DFT results

MgZrPdZn (space group F-43m)
functional: r2SCAN
electronic density of states near the Fermi level (within about 0.2 eV): 0.476 states/eV per atom
mean magnitude of the group velocity on the Fermi surface: 4.207 10⁵ m/s

ML PtS2 in contact with Pd (110)
functional: r2SCAN+rVV10
ideal work of separation (unrelaxed): 1.849 J m-2
interface distance d: 1.953 angstrom
contact work function: 4.809 eV

Al2Se5 (space group C2/m)
functional: r2SCAN+rVV10 shifted to the HSE06 gap
theoretical absorption onset relative to the band gap: 0.51 eV
direct absorption onset at α = 10 μm⁻¹: 2.76 eV
linear absorption coefficient (direct transitions, 589 nm): 0.00 per μm
η_max of an ideal 0.5 μm thick solar cell (direct transitions only): 10.2 %

monoclinic strontium nitride (Sr3N2) (space group No. 12)
functional: r2SCAN
electron density-of-states effective mass: 0.27 m₀
NC (300 K): 3.5e+18 cm^-3
energy separation between the two lowest conduction bands: 0.96 eV
mh: 1.9 m₀
hole DOS mass mdh: 2.0 m₀
hole effective density of states (Nv) at room temperature: 6.8e+19 cm^-3

triclinic indium vanadium oxide (InV2O6) (space group No. 2), (010) slab, O termination above V, from the bulk band edges
functional: r2SCAN+U
VBM depth below vacuum: 5.6 eV

tetragonal GeN4SiZn2 (space group No. 82), Vac_Si defect
functional: r2SCAN with HSE06 band edges
remark: further charges may be stable
N_unpaired (q = +4): 0.00
N_unpaired (q = +3): 1
N_unpaired (q = +2): 0.00
N_unpaired (q = +1): 1
N_unpaired (q = 0): 0.00
N_unpaired (q = -2): 2

hexagonal AgGeLa3S7 (space group No. 173), hole carriers
functional: r2SCAN + SOC
Seebeck coefficient S at T = 900 K and doping concentration 1e+18 cm⁻³: 734 μV/K
Seebeck coefficient S at T = 900 K and doping concentration 1e+19 cm⁻³: 536 μV/K
Seebeck coefficient S at T = 900 K and doping concentration 1e+20 cm⁻³: 339 μV/K
Seebeck coefficient S at T = 900 K and doping concentration 1e+21 cm⁻³: 148 μV/K

MgNi3Sn2 (space group P6/mmm)
functional: r2SCAN
avg. Bader charge (Mg): 1.59 e
avg. Bader charge (Ni): -0.42 e
avg. Bader charge (Sn): -0.16 e

monoclinic silver plutonium ruthenium oxide (AgPuRuO6) (space group No. 15)
functional: r2SCAN
ΔHf: -1.6 eV atom⁻¹

Cs4Mo5O15(P2O7) (space group C2221)
functional: r2SCAN
average volume per atom: 19 A^3/atom
lab value: volume = 18.24 Å³/atom (296 K, diffraction)

CaCu4Ag (space group F-43m)
functional: r2SCAN
bulk modulus B0: 100 GPa

monoclinic C2H4O6P2Sn2 (space group No. 14)
functional: r2SCAN+rVV10
hole mass along the b-axis: 1.6 m₀
hole effective mass at 2° from the normal to the ab plane: 1.9 m₀
mh* (2° from a): 5.3 m₀

Ca2Pt4P3 (space group I-4m2)
functional: PBEsol + SOC
remark: Its bands change steeply within kT of the Fermi level, as in a semimetal, so the values depend strongly on where the functional puts the bands' edges
ωp (E ∥ a): 3.0 eV
c-axis plasma frequency: 1.7 eV

tetragonal cobalt manganese aluminum oxide (CoMnAlO4) (space group No. 91)
functional: r2SCAN+U
valence-band hole effective mass within the ab plane: 6.2 m₀
mh* along c: 5.6 m₀

Ba5Sm8Mn4O21 (space group I4/m)
functional: r2SCAN+U
square root of the per-axis mean-square displacement (MSD) of Ba at 298 K: 0.094 angstrom
square root of the per-axis mean-square displacement (MSD) of Sm at 298 K: 0.065 angstrom
square root of the per-axis mean-square displacement (MSD) of Mn at 298 K: 0.074 angstrom
square root of the per-axis mean-square displacement (MSD) of O at 298 K: 0.093 angstrom

rhombohedral BaBiO3 (space group R-3)
functional: r2SCAN
n(O 2p) per atom summed over filled states: 5.1
mean energy of the filled oxygen 2p states measured from the valence band edge: -2.83 eV